Calculated properties

ZnMnO2 in Pmc21 by r²SCAN -> magnetic moment per atom 0.00 μB per atom
NbNaK2OF5 in I4mm by r²SCAN -> magnetic moment per atom 0.00 μB per atom
PtBa2O2 in I4/mmm by r²SCAN -> magnetic moment per atom 0.00 μB per atom
NbCoSi in F-43m, on the lattice of VCoSi by EV93 -> magnetic moment per atom 0.00 μB per atom
Sc7As3 in P63mc by r²SCAN -> magnetic moment per atom 0.11 μB per atom
A15 triniobium germanide in Pm-3n by vdW-DF3-opt2 -> magnetic moment per atom 0.00 μB per atom
C30H30CoN4O10 in P-1 by r²SCAN+rVV10 -> magnetic moment per atom 0.04 μB per atom
Ga3Co2Fe in P4/mmm by vdW-DF2 (remark: doubtful: the cell isn't fully relaxed) -> magnetic moment per atom 0.09 μB per atom
GaCo2La in P63/mmc, cell parameters taken from LaPd2Ga by GGA-PBEsol -> magnetic moment per atom 0.27 μB per atom
Sc2Te3 in C2/m by r²SCAN -> magnetic moment per atom 0.00 μB per atom
GaNi4Sc2Ge3 in P-4m2 by r²SCAN -> magnetic moment per atom 0.08 μB per atom
Cr5Te8 in P-3m1 by r²SCAN+rVV10 -> magnetic moment per atom 1.11 μB per atom [measured: CrTe1.6 (alloy, C2/m): saturation moment per atom 0.9231 μB (saturation magnetization)]